r2SCAN+rVV10 run on monoclinic PmRb₂Se₄Y (P2/m) finished: mean atomic volume = 31 Å^3/atom
AM05 run on cubic iron disulfide finished: mean atomic volume = 12 Å^3/atom; vs measured: volume 13.25 Å³/atom (diffraction)
r2SCAN+rVV10 run on monoclinic La₃LiO₁₂Ti₄ (Cm) finished: mean atomic volume = 12 Å^3/atom
r2SCAN+rVV10 run on triclinic C₇H₅BrN₂S (P-1) finished: mean atomic volume = 12 Å^3/atom; vs measured: volume 12.48 Å³/atom (291 K, diffraction)
HSE06 run on triclinic Au₅Ge (P-1) finished: mean atomic volume = 18 Å^3/atom
r2SCAN run on Sc3Ge4 (Cmcm) finished: mean atomic volume = 19 Å^3/atom
HSE12 run on tetragonal Au₂GaHf₂In (P-4m2) finished: mean atomic volume = 21 Å^3/atom
PBEsol run on Ti3Ir2In3 (P-62m) finished: mean atomic volume = 17 Å^3/atom
r2SCAN run on orthorhombic CuNZr₃ (Cmcm) finished: mean atomic volume = 17 Å^3/atom
r2SCAN+rVV10 run on orthorhombic CoIn₂ (Fddd), at 7.5 GPa finished: mean atomic volume = 17 Å^3/atom; vs measured: CoIn2 (Fddd) at ambient pressure: volume 18.46 Å³/atom (diffraction)
r2SCAN+D3(BJ) run on Te2As2S (R-3m), at 1 GPa finished: mean atomic volume = 25 Å^3/atom
r2SCAN+rVV10 run on monoclinic EuK₅P₄Ta (Cc) finished: mean atomic volume = 30 Å^3/atom
PET-OMat-S (machine-learned potential) run on Zr2FeIn (P4/mmm) finished: mean atomic volume = 19 Å^3/atom
r2SCAN run on monoclinic Au₂Ca₈Ir (Cm) finished: mean atomic volume = 32 Å^3/atom
revPBE0 run on BaLaS2F (P4/nmm), -1% biaxial strain in the (100) plane finished: mean atomic volume = 26 Å^3/atom
r2SCAN+rVV10 run on tetragonal La₅PdTe₄ (I4/mmm) finished: mean atomic volume = 33 Å^3/atom